Calculated properties

Crystal & Symmetry & System & Method & Volume [Å³ per atom] & lab value \\
\hline
LaScZn$_{4}$ & #191 & - & r²SCAN & 20.1 & - \\
CePtCd & #189 & - & r²SCAN & 23.1 & - \\
BiInMoO$_{6}$ & #163 & - & r²SCAN & 13.6 & - \\
BeZnSe2 & R-3m & - & SevenNet-l3i5 (machine-learned potential) & 16.9 & - \\
KBa2AsO5 & Immm & - & SevenNet-l3i5 (machine-learned potential) & 17.2 & - \\
tantala & #65 & ε$_{biax}$ = +2.4% in the (100) plane & r²SCAN & 14.2 & unstrained Ta2O5 (Pmmm): volume 12.73 Å³/atom (diffraction) \\
PdNi$_{3}$B$_{2}$ & #42 & - & GGA-PBEsol & 9.3 & - \\
CsMg$_{2}$Cu$_{2}$As$_{3}$ & #47 & P = 1.5 GPa & r²SCAN & 22.6 & - \\
Cr2SnTe5 & C2/m & - & r2SCAN+rVV10 & 27.5 & - \\
cubic Laves phase ZrCr$_{2}$ & - & - & mBEEF & 14.5 & volume 15.65 Å³/atom (diffraction) \\
C8H7BrClNO & P21/c & - & r2SCAN+rVV10 & 11.2 & - \\
NiAg$_{4}$Cu$_{2}$ & #139 & - & GGA-PBEsol & 15.3 & - \\
ordered YMg$_{0.75}$Zn$_{0.25}$ & #229 & - & r²SCAN & 26.3 & - \\
Sc$_{4}$In$_{3}$N$_{7}$ & #71 & - & PET-OMat-S+D3(BJ) (machine-learned potential) & 11.9 & - \\
ordered RaSr$_{0.5}$Ca$_{0.5}$Br$_{4}$ & #12 & +2% [010] uniaxial strain & PET-MAD-S 1.6 (machine-learned potential) & 36.6 & - \\
ordered Ga$_{2}$CS$_{0.5}$Se$_{0.5}$ & #82 & - & r²SCAN & 16.4 & - \\
Sr$_{8}$AsP$_{3}$Br$_{4}$ & #166 & - & r2SCAN+rVV10 & 31.6 & - \\
Ca$_{2}$ZnSi & #225 & - & HSE & 23.9 & - \\
K$_{2}$MgSn$_{2}$S$_{6}$ & #12 & - & r2SCAN+rVV10 & 24.6 & - \\
Co$_{3}$Ni$_{4}$ & #139 & - & GGA-PBEsol & 10.3 & - \\
Cu$_{5}$Te$_{6}$ & #12 & - & r²SCAN & 22.3 & - \\
NbVN & P4/nmm & - & SevenNet-l3i5 (machine-learned potential) & 12.1 & - \\
La5AuTe4 & I4/m, No. 87 & - & r2SCAN+rVV10 & 33.0 & - \\
LiCuGa$_{2}$Te$_{4}$ & #82 & - & r2SCAN+rVV10 & 28.1 & - \\